With PBE, we obtain for rutile IrO$_2$ ((001) biaxial strain, ε = +2.4%) a volume of 11.2 Å³/atom. When unstrained IrO2 (P42/mnm) is measured, the volume is 10.68 Å³/atom (diffraction).
Calculations on Ti$_3$Cu in Pm$\bar{3}$n, no. 223 with PBE yield a bulk modulus of 122 GPa.
With rev-vdW-DF2, we obtain for LiGeP in R3m, no. 160 a density of 3.25 g/cm³.
With LDA, we obtain for Mg$_2$Sb in Fm$\bar{3}$m, no. 225 a lowest optical phonon at the zone centre (negative if imaginary) of 172.2 cm⁻¹.
Calculations on NaRhGe in I4/mmm with r²SCAN yield a volume of 19.5 Å³/atom.
With PBEsol, we obtain for Mo$_2$P$_2$O in R$\bar{3}$m, no. 166 a density of states within about 0.4 eV of the Fermi level of 0.600 states/eV per atom.
Calculations on Al1 Br4 Li1 in No. 11 with PBEsol yield a net magnetic moment of 0.00 μB/atom.
With r²SCAN+D4, we obtain for CdGa$_2$Ge$_2$Te$_2$Br$_2$ in R$\bar{3}$m, no. 166 a net magnetic moment of 0.00 μB/atom.
With r²SCAN, we obtain for PdH in R3m, no. 160 a volume of 8.7 Å³/atom. In experiments on PdH (Fm-3m), the volume is 8.12 Å³/atom (diffraction).
Calculations on Na$_2$TlBO$_3$ in P2$_1$/m, no. 11 with r²SCAN yield a formation energy of -1.91 eV/atom.
With r²SCAN, we obtain for CsBiRe$_2$O$_9$ in P$\bar{1}$, no. 2 a density of 5.76 g/cm³, an energy above competing phases of 20 meV/atom and a cohesive energy of 5.14 eV/atom.
With r²SCAN+U, we obtain for CdFeF$_4$ in I4$_1$, no. 80 a volume of 12.5 Å³/atom.
With SCAN, we obtain for RuIrSi2 in P4/mmm a volume of 12.5 Å³/atom.
Calculations on 1T-IrTe$_2$ with r²SCAN+rVV10 yield a spin polarisation of the current, negative for the minority spin of 0.0 %, a root-mean-square Fermi velocity of 6.44 10⁵ m/s, a lowest plasma frequency of any direction of 3.97 eV, a resistivity times mean free path of 13.4 10⁻¹⁶ Ω m², a resistivity times mean free path, along the best axis of 11.3 10⁻¹⁶ Ω m² and a resistivity times mean free path, along the worst axis of 20.8 10⁻¹⁶ Ω m².
With r²SCAN, we obtain for Gd4O5F2 in R-3m a net magnetic moment of 0.00 μB/atom.
With PBE, we obtain for La$_3$Mg$_4$Ag$_2$ in P$\bar{6}$, no. 174 a density of 4.90 g/cm³, a cohesive energy of 2.83 eV/atom and a states at Fermi level of 1.22 per eV per atom.
With r²SCAN+rVV10, we obtain for Cs2LiSbCl6 in Fm-3m a formation energy of -1.86 eV/atom.
With PW91, we obtain for AlSb in F$\bar{4}$3m, no. 216 ([001]–[110] shear strain: +5.4%) a calculated smallest direct gap of 1.200 eV. When unstrained AlSb (F-43m) is measured, the smallest direct gap is 2.22 eV (300 K).
With r²SCAN, we obtain for In$_2$AlAsSb$_2$ in I$\bar{4}$m2, no. 119 a formation energy of -0.28 eV/atom.
With r²SCAN, we obtain for RaPdHg in P-62m a density of 10.30 g/cm³, an energy above competing phases of 50 meV/atom, a cohesive energy of 2.52 eV/atom and a states at Fermi level of 0.37 per eV per atom.
Calculations on HgZnSiTe$_4$ in I$\bar{4}$, no. 82 with r²SCAN+rVV10 yield a formation energy of -0.24 eV/atom.
With r²SCAN+rVV10 with independent particles and HSE06's gap, where absorption reaches 1 per μm, we obtain for Cs$_2$LiIr(CN)$_6$ in Fm$\bar{3}$m, no. 225 (gap: HSE06, wavelength: 589, thickness: 500) (remark: by direct transitions alone, 0.42 eV above the indirect gap) a photon energy at which absorption reaches 1 per μm of 7.14 eV.
Calculations on Mo3Ir in Pm-3n with PBE (remark: doubtful) yield a density of states within about 0.2 eV of the Fermi level of 1.054 states/eV per atom.
Calculations on KPdCrF6 in R3 with r²SCAN yield a density of 3.86 g/cm³, an energy above competing phases of 29 meV/atom and a cohesive energy of 4.06 eV/atom.
Calculations on PbO in R3m with optB86b-vdW yield a density of 10.08 g/cm³ and an energy above competing phases of 131 meV/atom. In the lab, PbO (tetragonal, P4/nmm) shows a density of 9.355 g/cm³.
With PBEsol, we obtain for TiTaRu$_2$ in P4/mmm, no. 123 a density of states within about 0.2 eV of the Fermi level of 0.773 states/eV per atom, a mean Fermi velocity of 3.464 10⁵ m/s, a shear modulus (Hill average) of 86.01 GPa, a Young's modulus (Hill average) of 231.7 GPa, an elastic constant C11 of 379.1 GPa and an elastic constant C12 of 154.0 GPa.
Calculations on NaNbO$_2$ in P6$_3$/mmc, no. 194 (temperature: 300, bands: hse06, carriers: holes, doping: 19) with AMSET (r²SCAN's bands fitted to HSE06's, with spin-orbit coupling) yield a mobility of holes at 300 K by AMSET of 155 cm²/(V s), a mobility of holes at 300 K by AMSET along the second-best axis of 190 cm²/(V s), a share of polar phonons in the pure crystal's scattering of holes at 300 K of 96 %, a rate at which polar phonons scatter holes in the pure crystal at 300 K of 16.1 per ps, a mobility with 10¹⁹ holes per cm³ at 300 K by AMSET of 64 cm²/(V s) and a conductivity with 10¹⁹ holes per cm³ at 300 K by AMSET of 103 S/cm.
With r²SCAN, we obtain for AlB2-type YB$_2$ ((0001) biaxial strain, ε = -3.6%) a resistivity times mean free path, ρλ (in the basal plane) of 9.302 10⁻¹⁶ Ω m², a resistivity times mean free path, ρλ (along c) of 14.35 10⁻¹⁶ Ω m², an energy relative to the unstrained cell of 39.85 meV/atom and a mean in-plane stress, positive in tension of -15.23 GPa.
With r²SCAN+rVV10, we obtain for Ag$_2$GaSe$_2$I in Cc, no. 9 a hole mass in the heaviest direction of 1.22 mₑ, a holes' distance to the next band at their edge of 0.29 eV, an electrons' least distance to the next band, among the states near their edge of 1.48 eV and a holes' least distance to the next band, among the states near their edge of 0.18 eV.
Calculations on Fe$_3$NiZnB$_4$ in Imm2, no. 44 with r²SCAN yield a density of 7.13 g/cm³, a cohesive energy of 5.19 eV/atom and a states at Fermi level of 0.355 per eV per atom.
With RPBE, we obtain for the (110) surface plane of ZrPdAu in P4/mmm, no. 123 an adsorption energy of H by RPBE of -0.33 eV.
Calculations on SrTiO$_3$ in Amm2, no. 38 (at p = 3 GPa) with PBEsol yield a mean electronic relative permittivity of 6.328 and a long-wavelength refractive index (mean over directions) of 2.516. In the lab, SrTiO3 (Pm-3m) at ambient pressure shows an electronic permittivity of 6.1 (refractive index squared) and a refractive index of 2.409 (single crystal, at 589 nm).